Values from experiment

## HgS (cinnabar, P3121, 6 atoms per cell)
Lab-measured results
volume of the conventional unit cell: 141 Å³

## C4H3O2N2I (P21, Z = 2, 298 K, diffraction)
Lab-measured results
volume of the conventional unit cell: 310.2 Å³

## Mn2TiO4 (spinel, Fd-3m, Z = 8)
Lab-measured results
volume of the conventional unit cell: 652.8 Å³

## LiVO2 (O3, R-3m, hexagonal axes, Z = 3)
Lab-measured results
volume of the conventional unit cell: 103.1 Å³

## Tl (α, hexagonal, P63/mmc, 2 atoms per cell)
Lab-measured results
volume of the conventional unit cell: 56.9 Å³

## AgC2N3 (Pnma, 24 atoms per cell, diffraction)
Lab-measured results
volume of the conventional unit cell: 348.6 Å³

## CrPt3 (Pm-3m, 4 atoms per cell, diffraction)
Lab-measured results
volume of the conventional unit cell: 58.1 Å³

## Zr6Co16Si7 (Mg6Cu16Si7 type, Fm-3m, 116 atoms per cell)
Lab-measured results
volume of the conventional unit cell: 1488 Å³

## CsO2 (I4/mmm, Z = 2, 295 K, synchrotron X-ray powder diffraction)
Lab-measured results
volume of the conventional unit cell: 146.3 Å³

## GdMn6Sn6 (P6/mmm, Z = 1)
Lab-measured results
volume of the conventional unit cell: 239.6 Å³

## WBe22 (ReBe22 type, Fd-3m, Z = 8)
Lab-measured results
volume of the conventional unit cell: 1573 Å³

## ZnMn3O7(H2O)3 (chalcophanite, R-3, hexagonal axes, 120 atoms per cell, structure refinement)
Lab-measured results
volume of the conventional unit cell: 1022 Å³